Computed values

Crystal  Symmetry  Case  lab value  Functional  Remark  Result
In2SbP  I-42d  (102) surface  -  r2SCAN+rVV10  -  specific surface energy 0.67 J m-2
BaMn2PSb  I4mm  spins ferromagnetic  -  MVS  -  density of states within about 0.4 eV of the Fermi energy 0.715 states/eV per atom; spin polarisation in the vicinity of the Fermi level -2.14 %; highest spin magnetic moment among all atomic sites 3.245 μB
InSb₂S₄Cl  C2/m  using the r2SCAN-rVV10 relaxed structure  band gap = 1.8 eV (UV-vis diffuse reflectance)  CAM-B3LYP  -  computed E_g^dir 4.77 eV
CaTa₂Al₄  I4/mmm  -  -  r²SCAN  -  wavelength of the dip in R(λ) 450 nm; reflectivity at the dip wavelength 45 %
SrCaLa₂Ir  P4/mmm  -  -  r²SCAN  metallic, and in good metals electrons carry most of the heat  bulk-to-shear modulus ratio 1.93; P-wave velocity V_P 3.56 km s⁻¹; shear wave velocity 1.97 km s⁻¹; average sound velocity 2.19 km s⁻¹; T_D 194 K; minimum lattice thermal conductivity 0.37 W m⁻¹ K⁻¹
BaNiHfS₃  Cmcm  -  -  HSE  -  computed E_g^dir 0.41 eV; computed band gap including spin-orbit coupling 0.40 eV; computed direct band gap with SOC 0.42 eV
La₂Ir₅B₂  R3̄m  193Ir Mössbauer spectrum  -  r²SCAN  -  ⟨δ⟩ relative to Ir metal 0.31 mm/s
MnPtPd₂  P4/mmm  neutral Pt(Mn) defect, 32-atom supercell, referenced to the pure elements  -  r²SCAN  doubtful: it includes the strain energy of another functional's geometry  defect formation enthalpy ΔH_f 1.62 eV
RbBiSeTe  R3m  -  -  GGA-PBEsol  -  frequency of the lowest Γ-point optical mode (negative values denote imaginary frequencies) 55.17 cm^-1
Mg₂Rh₅ZnB₂  P4/mbm  neutral V(Mg) defect, Mg-rich regime  -  r²SCAN  -  defect formation enthalpy ΔH_f 3.14 eV
In₂GeTe₆  C2/c  -  -  r2SCAN+rVV10  -  incompressibility 16 GPa
SiC  -  Ni interstitial migration, 4H, neutral  -  r²SCAN  this method missed its lab check  activation energy for migration in the (0 0 1) plane 1.78 eV
Mo₈Si₁₅  C2/m  -  -  r²SCAN  -  magnetization M 0.00 μB per atom
BaPdCuAl  R3m  -  -  r²SCAN  -  incompressibility 57 GPa
KSrSmBr6  P-31c  -  -  r2SCAN+rVV10  -  density-of-states mass of conduction electrons 6.9 m_e; CB effective density of states at 300 K 4.5e+20 cm⁻³; energy offset of the second conduction band from the first 0.00 eV; valence-band hole effective mass 2.9 m_e; m*_DOS,h 4.5 m_e; N_v at 300 K 2.4e+20 cm⁻³
Tl₃NpI₂Br₆  C2/m  -  -  r2SCAN+U  -  formation energy relative to the convex hull 80 meV/atom; crystallographic density D_x 5.38 g/cm^3
Zr₂TaMo  P4mm  -  -  r²SCAN  -  formation energy from the elements 0.01 eV per atom
Y₂S₃  P3̄m1  -  Y2S3 (P21/m): formation enthalpy = -1180 kJ/mol, or -2.446 eV/atom (298 K)  rVV10  -  formation energy from the elements -2.18 eV per atom
Cs₁₇Pr₁₈CuS₃₆  P3m1  -  -  HSEsol  -  crystallographic density D_x 4.52 g/cm^3; energy above the lowest-energy combination of other phases 8 meV/atom
C₆H₁₁NO₄  C2  -  -  r2SCAN+rVV10  -  minimum hydrogen–nitrogen bond distance d_min 1.03 Å; minimum carbon–hydrogen bond distance d_min 1.08 Å; minimum carbon–oxygen bond distance d_min 1.21 Å
MgMoAl₂B₈  P6/mmm  -  -  linear response in r2SCAN  -  electron-phonon coupling parameter λ_el-ph 0.52
Co₃S₄  Fd3̄m  -  -  BLYP  -  computed E_g^dir 0.16 eV
Ir5B4  P63/mmc  -  -  r²SCAN  metallic, and in good metals electrons carry most of the heat  bulk-to-shear modulus ratio 3.01; P-wave velocity V_P 5.24 km s⁻¹; shear wave velocity 2.51 km s⁻¹; average sound velocity 2.82 km s⁻¹; T_D 377 K; minimum lattice thermal conductivity 1.1 W m⁻¹ K⁻¹
(In₂O₃)₀.₃₁₆(SnO₂)₀.₄₄₇(SiO₂)₀.₂₃₇ glass  -  -  -  r²SCAN  a learned potential made the glass  static relative permittivity 13.054
FrV(SO4)2  P-3  -  -  r2SCAN+U  -  mean V spin moment together with the spin it induces in its surroundings 2 μB
CoPt(100)/Y₃GaO₆(110) junction  -  -  -  r2SCAN+rVV10  this method failed a lab check: work of separation  separation work 1.74 J m-2
Ca₅Bi₃F  I4/mcm  Dy(Ca) defect, 4c position, (x, y, z) = (0, 0, 0), growth chemical potentials minimizing the defect's E_form  -  r2SCAN+rVV10 with HSE06 band edges  -  defect formation energy at the valence band maximum (q = +1) -0.11 eV; defect formation energy at the valence band maximum (q = 0) 0.31 eV
C₁₈H₂₀N₈NiO₂  P1̄  -  -  r2SCAN+rVV10  -  energy separation between the two highest valence bands 0.59 eV
ordered In₀.₂₅Ga₀.₇₅P  P3m1  (101̄0) plane strained biaxially by -1%  -  GAM  -  harmonic average of the effective mass of holes over crystal directions 0.367 m_e
amorphous HfAl2O5  -  electrons trapped by the film itself  -  HSE  this method missed its lab check; a learned potential made the glass; only 2 of 6 sites gave a value  spread (1σ) across sites of the vertical defect level above E_v for charge -1 to -2 0.03 eV
ordered Zr₀.₅Ti₀.₅N  P4/mmm  -  -  r²SCAN  -  rms displacement of Zr along c at 298 K 0.055 Å; root-mean-square displacement of zirconium perpendicular to the c axis at 298 K 0.049 Å; rms displacement of Ti along c at 298 K 0.065 Å; root-mean-square displacement of titanium perpendicular to the c axis at 298 K 0.080 Å; rms displacement of N along c at 298 K 0.063 Å; root-mean-square displacement of nitrogen perpendicular to the c axis at 298 K 0.063 Å
Ca₂Ru₂GeSi  P4mm  -  -  r²SCAN  -  wavelength of the dip in R(λ) 450 nm; reflectivity at the dip wavelength 35 %